DFT results

With r2SCAN+rVV10, we obtain for monoclinic thallium silver thorium sulfide Tl₂Ag₂ThS₄ (C2/m) a calculated Eg of 1.5 eV.
With HSE06, we obtain for NaSrB5O9 (P21/c) a calculated Eg of 7.1 eV.
With r2SCAN+U, we obtain for triclinic cobalt platinum gallium oxide CoPtGa₂O₆ (P1̄) a calculated Eg of 2.1 eV.
With r2SCAN+rVV10, we obtain for triclinic VYSe₂S₂ (P1̄) a calculated Eg of 1.1 eV.
Calculations on Ga7P3As2Sb2 (R3m) (+1.2% shear strain between [11-20] and [0001]) with r2SCAN yield a calculated Eg of 0.0 eV.
Calculations on CsGaCdCl6 (P312) with r2SCAN0 yield a calculated Eg of 6.1 eV.
With HSE06, we obtain for a configurationally random alloy of CuIn₀.₉Al₀.₁Te₂ (I4̄2d) a calculated Eg of 1.1 eV.
Calculations on hexagonal calcium gold silicide CaAuSi (P6₃/mmc) with r2SCAN yield a calculated Eg of 0.0 eV.
Calculations on monoclinic Ba₂(H₂PO₃)₂(C₂O₄) (C2/c) with HSE06 yield a calculated Eg of 5.4 eV.
Calculations on rhombohedral potassium thallium neptunium oxide KTl₂Np₃O₁₂ (R3̄m) with HSE06 yield a calculated Eg of 2.3 eV.
With HSE06, we obtain for monoclinic strontium gold nitride Sr₆Au₃N (P2₁/c) a calculated Eg of 0.0 eV.
With HSE06, we obtain for the (110) facet of L10 RhV (21.0 Å film) a calculated Eg of 0.0 eV.
Calculations on a 2D form of orthorhombic gold indium telluride AuInTe₂ (Pccm) (4 layers) with HISS yield a calculated Eg of 1.7 eV.
Calculations on Na3DyCl6 (P21/c) with HSE06 (remark: 4f levels left out) yield a calculated Eg of 6.8 eV.
Calculations on CsBe2(BO3)F2 (R32) with GW (G0W0@r2SCAN) yield a calculated Eg of 9.6 eV. Experiment gives it an optical gap of 8.23 eV (UV absorption edge).
With r2SCAN, we obtain for monoclinic AlAuSe₂O₈ (C2/m) (remark: doubtful: two programs disagree under PBEsol) a calculated Eg of 2.2 eV.
With HSE06+D3, we obtain for orthorhombic nitrogen (Immm) (at 3 GPa) a calculated Eg of 8.8 eV. Measurements on N2 (Pa-3) find an optical gap of 8.5 eV (film, 6 K, VUV absorption).
Calculations on TaZnTl2 (P4/mmm) with WC yield a calculated Eg of 0.0 eV.
With HSE06, we obtain for trigonal rubidium potassium nickel hydride RbKNiH₆ (P3m1) a calculated Eg of 4.3 eV.
Calculations on rhombohedral strontium hafnium sulfide (R3̄) with HSE06 yield a calculated Eg of 3.4 eV.
With r2SCAN, we obtain for Sc6PtSe2 (P-62m) a calculated Eg of 0.0 eV.
With HSE06, we obtain for KNa2PtO2 (Pnnm) a calculated Eg of 1.7 eV.
With r2SCAN+U, we obtain for Ba2PaWO6 (Fm-3m) a calculated Eg of 1.3 eV.
Calculations on tetragonal MgHf₂Pd₃ intermetallic (P4/mmm) with LDA yield a calculated Eg of 0.0 eV.